Computed values

crystal & symmetry & measured & functional & remark & formation energy from the elements [eV atom⁻¹] \\
\hline
Na2ZrO3 & C2/c & formation enthalpy = -1686 kJ/mol, or -2.913 eV/atom (powder, 298.15 K, hydrofluoric-acid solution calorimetry) & r2SCAN meta-GGA & - & -2.72 \\
Mn$_{7}$F$_{16}$ & R$\bar{3}$, no. 148 & - & r²SCAN+U & - & -2.86 \\
ordered Ta$_{3}$Mo$_{0.5}$W$_{1.5}$ & Amm2, no. 38 & - & r²SCAN+D3(BJ) & - & -0.11 \\
VCoGe$_{2}$ & P4/nmm, no. 129 & - & r2SCAN meta-GGA & - & -0.08 \\
monoclinic CuO & C2/c, no. 15 & formation enthalpy = -155 kJ/mol, or -0.803 eV/atom (298 K, rounded value given as exercise data) & r²SCAN+U & - & -0.81 \\
Ti$_{7}$Mo & P4/mmm, no. 123 & - & SevenNet-0 (machine-learned potential) & doubtful: it relaxed to a cell whose proportions differ from the given one's by over 8% & -0.11 \\
SnN$_{2}$S$_{2}$ & C2/m, no. 12 & - & r²SCAN+rVV10 & - & -0.32 \\
CoSn$_{8}$ & P$\bar{6}$2m, no. 189 & - & r2SCAN meta-GGA & - & 0.18 \\
Cu$_{8}$N & Fm$\bar{3}$m, no. 225 & - & r2SCAN meta-GGA & - & 0.20 \\
Sr$_{2}$Zn$_{3}$Si & Fmmm, no. 69 & - & r2SCAN meta-GGA & - & -0.35 \\
Ba$_{2}$Sr$_{6}$RhPd & Fm$\bar{3}$m, no. 225 & - & r2SCAN meta-GGA & - & -0.21 \\
CsAgBr2 & R-3m & - & r²SCAN+D4 & doubtful: it includes the strain energy of another functional's geometry & -1.28 \\
La$_{2}$Co & R$\bar{3}$m, no. 166 & - & r2SCAN meta-GGA & - & 0.04 \\
NbPd$_{2}$Pt$_{3}$ & P2$_{1}$/m, no. 11 & - & r2SCAN meta-GGA & - & -0.49 \\
IrIn2BiO8 & Cmmm & - & SevenNet-l3i5 (machine-learned potential) & - & -1.08 \\
C15b Laves phase MgCu$_{4}$Sn & - & - & r2SCAN meta-GGA & - & -0.12 \\
Y$_{8}$InSn$_{5}$ & I$\bar{4}$, no. 82 & - & r2SCAN meta-GGA & - & -0.81 \\
La$_{2}$Rh$_{4}$Bi$_{3}$ & Cmce, no. 64 & - & r2SCAN meta-GGA & - & -0.60 \\
LaPdGa2Ge & Imm2 & - & r2SCAN meta-GGA & - & -0.77 \\
ScHfIrRh & F$\bar{4}$3m, no. 216 & - & HSE06 hybrid DFT & - & -1.16 \\
Na2CdUCl8 & P2/m & - & r²SCAN+U & - & -1.89 \\
CoP & Pnma & formation enthalpy = -125.6 kJ/mol (298 K, relative to white phosphorus) & r²SCAN+D3 & - & -0.56 \\
CsIO$_{3}$ & R3m, no. 160 & CsIO3 (cubic, Pm-3m): formation enthalpy = -547 kJ/mol & r²SCAN, corrected for spin-orbit coupling & - & -1.01 \\
Yb2CdS4 & Fd-3m & - & r²SCAN, corrected for spin-orbit coupling & - & -1.71 \\
RbNaCoO$_{3}$ & C2/c, no. 15 & - & r²SCAN+U & - & -1.39 \\
AgIrO$_{3}$ & Pmma, no. 51 & - & r²SCANh & - & -0.54 \\
Cd5ZnSe3Te3 & P3m1 & - & HSE06 hybrid DFT & doubtful: it includes the strain energy of another functional's geometry & -0.66 \\
ordered CaIn$_{0.5}$Ga$_{0.5}$ & P4/mmm, no. 123 & - & r2SCAN meta-GGA & - & -0.53 \\
CuAsBrCl$_{6}$ & P1, no. 1 & - & r²SCAN+U+rVV10 & - & -0.55 \\
La$_{2}$Co$_{2}$Ga$_{2}$C & C2/m, no. 12 & - & r2SCAN meta-GGA & - & -0.45 \\
ScZrCu & Fmmm & - & r2SCAN meta-GGA & - & -0.14 \\
NaTlReBr$_{6}$ & P$\bar{3}$1c, no. 163 & - & r²SCAN+rVV10 & - & -0.82 \\